| formula | space group | system | functional | theoretical energy gap [eV] | experimental value |
|---|---|---|---|---|---|
| Be$_2$U$_4$C$_3$ | R$\bar{3}$m | - | DFT (r2SCAN) | 0.0 | - |
| Ti$_6$Cs$_2$O$_{13}$ | C2/m | - | hybrid DFT (HSE06) | 4.2 | - |
| Li$_4$Br$_3$Cl | I$\bar{4}$2m | - | hybrid DFT (HSE06) | 6.4 | - |
| ZnMgO$_2$ | P$\bar{4}$m2 | (001) in-plane biaxial strain of -3% | GW (G0W0@PBE) | 3.9 | ZnMgO2 (alloy, P63mc): band gap 4.5 eV (film) |
| smithsonite (zinc carbonate) | R$\bar{3}$c | start: r²SCAN | GW (G0W0@r2SCAN) | 6.9 | - |
| HfPtSr$_2$O$_6$ | I4/m | - | hybrid DFT (HSE06) | 3.5 | - |
| c-boron nitride | - | uniaxial strain ∥ [001]: +2.4% | HSE06@PBE | 5.6 | unstrained BN (cubic, F-43m): band gap 6.5 eV |
| Ga$_2$Zn$_2$Te$_5$ | Imm2 | - | hybrid DFT (HSE06) | 0.9 | - |
| RhLaSe | F$\bar{4}$3m | - | hybrid DFT (HSE06) | 1.1 | - |
| double perovskite barium magnesium tungstate | - | start: r²SCAN | GW (G0W0@r2SCAN) | 4.8 | - |
| BaSrZr2O6 | P4/mmm | - | GW (G0W0@PBE) | 4.7 | - |
| Sc$_4$C$_3$ | I$\bar{4}$3d | - | hybrid DFT (HSE06) | 1.0 | - |
| Zr$_2$Pb$_3$O$_7$ | I4/mmm | - | DFT (r2SCAN) | 2.5 | - |
| barium manganate(V) (Ba$_3$Mn$_2$O$_8$) | R$\bar{3}$m | - | DFT (PBE) | 1.3 | - |
| copper(I) phosphide (Cu$_3$P) | P6$_3$/mmc | - | DFT (PBEsol) | 0.0 | - |
| PtPdSeBr$_2$ | Imm2 | - | hybrid DFT (HSE06) | 1.6 | - |
| PdHfSi | F$\bar{4}$3m | - | GW (G0W0@PBE) | 1.1 | - |
| BaAlBO4 | Pna21 | - | G0W0 with spin-orbit coupling | 7.2 | - |
| UGa$_2$O$_6$ | P$\bar{3}$1m | - | DD-r2SCANH with spin-orbit coupling | 3.2 | - |
| zirconium silicate (ZrSiO$_4$) | F$\bar{4}$3m | lattice parameters set to GeSiO$_4$ values | DFT (LDA) | 4.9 | unstrained ZrSiO4 (phase not stated): band gap 6.5 eV (approximate) |
| aluminum antimonate (AlSbO$_4$) | I$\bar{4}$ | - | hybrid DFT (HSE06) | 5.1 | - |
| PbBaRa | Pm | - | hybrid DFT (HSE06) | 0.2 | - |
| MoNbHf$_2$N$_4$ | P3m1 | (0001) in-plane biaxial strain of +1.6% | DFT (PBE) | 0.0 | - |
| PbTlTe$_2$Cl$_2$ | P$\bar{1}$ | - | r2SCAN+rVV10 | 0.0 | - |
| Hg$_3$STe$_2$ | I$\bar{4}$m2 | - | DFT (PBEsol) | 0.0 | - |
| Na2GeVO5 | P4/nmm | - | hybrid DFT (HSE06) | 3.8 | - |
| Li5ReO6 | C2/m | - | DD-r2SCANH with spin-orbit coupling | 4.4 | - |
| bcc Fe | Im-3m | - | DFT (r2SCAN) | 0.0 | band gap 0 eV (a metal, no gap) |
| yttrium niobate (YNbO$_4$) | P2/c | - | hybrid DFT (HSE06) | 5.1 | YNbO4 (C2/c): optical gap 4.3 eV (luminescence excitation spectrum) |
| MoCrCl$_6$ | R3 | - | r2SCAN+rVV10 | 1.5 | - |
| RuCoSi2 | - | (001) film, about 9 Å thick, with Pt for the outermost Ru | DFT (PBE) | 0.0 | - |
| cubic antiperovskite Mg$_3$AsN | - | - | hybrid DFT (HSE06) | 2.3 | - |